DFT results

Formula	Symmetry	System	lab value	Functional	Result
tetragonal MgSe	P4$_2$/mnm	-	MgSe (zincblende, F-43m): band gap = 4.0 eV	GW (G0W0 from HSE06)	calculated smallest direct gap 4.560 eV
cubic SrZrF$_6$	Fm$\bar{3}$m	-	-	DD-r2SCANH	calculated smallest direct gap 13.60 eV
trigonal ordered Ge$_{0.125}$Si$_{0.875}$	P3m1	ε$_{biax}$ = -1% in the (10$\bar{1}$0) plane	-	r2SCANh	calculated smallest direct gap 1.561 eV
InAlO3	R3m	at 12 GPa	-	TASK	calculated smallest direct gap 4.577 eV
tetragonal BaCu$_2$O$_2$	I4$_1$/amd	+2% [001] uniaxial strain	-	optB88-vdW	calculated smallest direct gap 1.815 eV
Mg2HgZn2Te5	I-4m2	-	-	HSE06 hybrid DFT	calculated smallest direct gap 1.901 eV
trigonal NaTlCu$_2$Te$_2$	P$\bar{3}$m1	-	-	DFT (PBEsol)	calculated smallest direct gap 0.623 eV
(11$\bar{2}$0) trigonal CsScCdCl$_6$ surface	P312	10.0 Å thick layer	-	HSE06 hybrid DFT	calculated smallest direct gap 4.813 eV
SrCaLa2Ag2Te6	Pm	-	-	r2SCAN0	calculated smallest direct gap 2.466 eV
zinc-blende GaAs	F-43m	+4.5% shear strain between [001] and [110]	unstrained GaAs (cubic, F-43m): band gap = 1.4 eV (298 K)	AM05	calculated smallest direct gap 0.213 eV
tetragonal Na$_2$BaSiTe$_4$	I$\bar{4}$2m	fixed Na$_2$BaSiSe$_4$ cell	-	HSE06 hybrid DFT	calculated smallest direct gap 1.425 eV
trigonal BaMgAsH	P3m1	-	-	mBEEF	calculated smallest direct gap 2.844 eV
rhombohedral Hg$_2$Mg$_3$SSe$_4$	R3m	+2.4% [0001] uniaxial strain	-	HSE06 hybrid DFT	calculated smallest direct gap 1.009 eV; energy relative to the unstrained cell 2.955 meV/atom; uniaxial stress, positive in tension 1.594 GPa
trigonal CdHgZn$_2$Se$_4$	P3m1	-	-	HSE06 hybrid DFT	calculated smallest direct gap 1.085 eV
CuSbS2	Pnma	at 3 GPa	CuSbS2 (Pnma) at ambient pressure: smallest direct gap = 1.45 eV (powder, diffuse reflectance)	HSE06 hybrid DFT	calculated smallest direct gap 1.891 eV; median energy of the optical transitions 4.557 eV
KHS	P21/m	-	-	GW (G0W0 from r2SCAN)	calculated smallest direct gap 5.933 eV
CsSnP	R3m	-	-	HLE17	calculated smallest direct gap 1.012 eV
rhombohedral MgHfN$_2$	R$\bar{3}$m	-	-	HSE06 hybrid DFT	calculated smallest direct gap 3.517 eV
cubic Hf$_4$Rh$_4$Sb$_3$As	P$\bar{4}$3m	fixed Ti$_4$Rh$_4$Sb$_3$As cell	-	M06-SX	calculated smallest direct gap 1.761 eV
PbGe4O9	C2	+1.2% uniaxial strain along [100]	-	HSEsol	calculated smallest direct gap 5.312 eV
tetragonal K$_3$VO$_4$	I$\bar{4}$2m	-	-	LC-ωPBE	calculated smallest direct gap 10.69 eV
orthorhombic SiC	Pmm2	-	SiC (3C, F-43m): smallest direct gap = 6.0 eV (298 K)	GW (G0W0 from r2SCAN)	calculated smallest direct gap 1.415 eV
(0 1 0) monoclinic Mg$_2$Zn$_3$SSe$_4$ surface	Cm	6.0 Å thick layer	-	HSE06 hybrid DFT	calculated smallest direct gap 3.320 eV
(1 1 0) monoclinic ScCuSSe surface	C2/m	10.7 Å thick layer	-	HSEsol	calculated smallest direct gap 2.342 eV